Calculated properties

When Tb3SiBr3 (space group I4_132) is calculated with r2SCAN+rVV10, the absorption cross section per unit volume of a small sphere in water from 400 to 700 nm is 19 μm²/μm³ and the absorption cross section per unit volume of a small sphere in water from 700 to 1350 nm is 14 μm²/μm³.

We ran DFT-r2SCAN on NaLiLu2F8 (space group Cmcm) and found that its splitting of the top two valence bands is 0.00 eV.

When PbIn2PuO8 (space group Cmmm) is calculated with DFT-HSE06, the computed direct gap E_g^dir is 2.04 eV.

When C6H18Cr2N12 (space group R-3) (P = 1 GPa) is calculated with DFT (LDA), the computed band gap is 1.26 eV.

When C5H6ClNO5 (space group P-1) is calculated with r2SCAN+rVV10, the principal EFG component V_zz at the N site is 1.58 ×10²¹ V/m², the nitrogen electric field gradient (EFG) asymmetry parameter is 0.69, the magnitude of e²qQ/h at the N site is 0.780 MHz, the highest NQR transition frequency for N is 0.720 MHz, the principal EFG component V_zz at the Cl site is 0.76 ×10²¹ V/m² and the chlorine electric field gradient (EFG) asymmetry parameter is 0.49.

We ran DFT-r2SCAN on the Ca5Si3/silicon(110) interface and found that its interface energy is 0.565 J m⁻².

We ran DFT-r2SCAN on CaCrGe3 (space group P63/mmc) and found that its optical dielectric constant (real part, 633 nm) is 16 and its ε″(633 nm) is 28.

When U2RuGa8 (space group P4/mmm) is calculated with DFT-r2SCAN, the ρλ figure of merit along the worst transport axis is 40.4 ×10⁻¹⁶ Ω m².

We ran DFT-r2SCAN on Ti3MoZn (space group Cmcm) and found that its ε″ (interband, 0.5 eV) is 97, its ε″ (interband, 0.75 eV) is 59, its ε″ (interband, 1 eV) is 49, its ε″ (interband, 1.25 eV) is 43, its ε″ (interband, 1.5 eV) is 41 and its ε″ (interband, 2 eV) is 28.

We ran DFT-HSE06 on Rb2TlUCl8 (space group P2/m) and found that its computed band gap is 1.40 eV.

When TaNb5Ru2 (space group I4/mmm) is calculated with LDA (VWN), the density of states within about 0.2 eV of the Fermi energy is 0.641 states/eV per atom.

We ran r2SCAN+rVV10 on Ca3AgSn3Bi2 (space group P-62m) and found that its bare Drude plasma energy is 4.67 eV, its minimum Drude plasma frequency over polarization directions is 4.08 eV, its lowest bulk plasmon energy is 11.48 eV, its −Re(ε)/Im(ε) at a wavelength of 633 nm is 0.02, its α_s (opaque sample) is 41 % and its daylight transmittance of a 10 nm film is 28 %.

When CaRu(BO3)2 (space group R-3) is calculated with DFT-r2SCAN, the magnitude of e²qQ/h at the Ru site is 246 MHz, the highest NQR transition frequency for Ru is 73.5 MHz, the principal EFG component V_zz at the B site is 2.75 ×10²¹ V/m², the boron electric field gradient (EFG) asymmetry parameter is 0.07, the magnitude of e²qQ/h at the B site is 2.70 MHz and the highest NQR transition frequency for B is 1.35 MHz.

We ran evGW0@r2SCAN on Ca2Al2O5 (space group Immm) and found that its computed min. direct gap is 4.913 eV.

Measurements on unstrained Cd2InSbO6 (rhombohedral Mg3TeO6 type, R-3) find a density of 7.01 g/cm³ (X-ray density). When Cd2InSbO6 (space group R3) (+1.5% uniaxial deformation along [0001]) is calculated with DFT-HSE06, the a-axis lattice constant is 5.525 Å, the c lattice constant is 14.37 Å, the ρ_calc is 7.308 g cm⁻³, the mean NN distance is 2.055 Å, the shortest Sb nearest-neighbour distance is 1.984 Å and the longest center-to-vertex distance in the Sb coordination polyhedron is 2.013 Å.

When KRuO4 (I41/a) is measured, the Néel temperature is 22.4 K and the Curie-Weiss temperature is -77 K (from the magnetic susceptibility, on a powder). We ran DFT-r2SCAN on scheelite-type potassium perruthenate and found that its AFM–PM transition temperature T_N is 24 K, its mean-field critical temperature is 37 K, its θ_CW is -36 K, its magnon bandwidth is 21 meV, its fastest spin-wave speed is 10 km s⁻¹ and its lowest magnon velocity is 6.6 km s⁻¹.

When Mn3Pd12Sn (space group P4/mmm) is calculated with DFT-r2SCAN, the formation energy from the elements is -0.39 eV/atom.

When In2MoO6 (space group P4_2/mnm) is calculated with DFT-HSE06, the computed direct gap E_g^dir is 2.40 eV and the ρ_calc is 6.37 g cm⁻³.

We ran DFT-HSE06 on CdZn4Te4S (space group Imm2) and found that its computed direct gap E_g^dir is 2.02 eV, its computed band gap with SOC is 1.79 eV and its computed lowest direct energy gap with spin–orbit effects is 1.79 eV.

We ran DFT-r2SCAN on A-site-ordered perovskite calcium copper ruthenate and found that its bulk elastic modulus is 238 GPa.

When scheelite-type lithium scandium tetrafluoride is calculated with r2SCAN shifted to the HSE06 gap, the n_o(589 nm) is 1.53 and the refractive index for 589 nm light polarised parallel to the c-axis is 1.54.

We ran DFT-r2SCAN on Y2ScInS6 (space group R3) and found that its Pugh's ratio B/G is 2.91, its P-wave velocity V_P is 5.49 km s⁻¹, its shear wave velocity is 2.67 km s⁻¹, its average sound velocity is 3.00 km s⁻¹, its Debye temperature is 312 K and its minimum lattice thermal conductivity κ_min is 0.73 W/m·K.

When Cs3Np3SnSe8 (space group R-3m) is calculated with r2SCAN+rVV10, the DOS at the Fermi level is 0.31 per eV per atom.

We ran DFT-r2SCAN on Fe5B2As (space group I4/mcm) and found that its occupation n_3d per Fe atom is 6.8, its Fe 3d-band center vs. E_F (occupied states) is -2.97 eV, its occupation n_2p per B atom is 2.8, its B 2p-band center vs. E_F (occupied states) is -5.11 eV, its occupation n_4s per As atom is 1.6 and its As 4s-band center vs. E_F (occupied states) is -13.17 eV.

When hexagonal Sb2Te is calculated with r2SCAN+rVV10, the N(E_F) with SOC is 0.04 per eV per atom.

When BaSc2Te4 (space group Cmcm) is calculated with r2SCAN+rVV10, the distance to the convex hull is 44 meV per atom, the E_coh is 4.57 eV/atom, the ρ_calc is 5.48 g cm⁻³ and the energy of formation including the spin-orbit interaction is -1.614 eV/atom.

When Fe2NbS3 (space group P2_1/m) is calculated with r2SCAN+rVV10, the monolayer work function is 5.04 eV, the net magnetic moment of the monolayer is 4.95 μB per formula unit, the monolayer thickness t (top to bottom atomic plane) is 3.37 Å, the bulk interlayer spacing is 5.99 Å and the minimum interlayer atom–atom distance is 3.49 Å.

We ran DFT-r2SCAN on La2Y3Mg (space group P-1) and found that its ρλ figure of merit along the worst transport axis is 38.0 ×10⁻¹⁶ Ω m².

We ran DFT-r2SCAN on Ba2Pd4Ge3Bi (space group P-4m2) and found that its formation energy from the elements is -0.66 eV/atom.

When C15H17F2NO2 (space group P2_1) is calculated with r2SCAN+SOC, the magnitude of the valence-band spin splitting is 0.00 meV and the conduction-band spin splitting is 0.00 meV.

We ran DFT-HSE06 on MnCuCo4Sn2 (space group P4/mmm) (superlattice with 2/2 periodicity) (remark: doubtful: it relaxed to a cell whose proportions differ from the given one's by over 8%) and found that its density of states within about 0.4 eV of the Fermi energy is 0.298 states/eV per atom, its spin polarization near the Fermi level is -22.68 % and its maximum site-projected spin moment is 4.055 μ_B.

When HoSeF (space group Pnma) is calculated with DFT-r2SCAN, the F rms displacement from equilibrium along a, ⟨u_a²⟩^(1/2), at 298 K is 0.159 Å, the root mean square displacement (RMSD) of F along the crystallographic b axis at 298 K is 0.080 Å and the F c-axis RMS displacement at 298 K is 0.123 Å.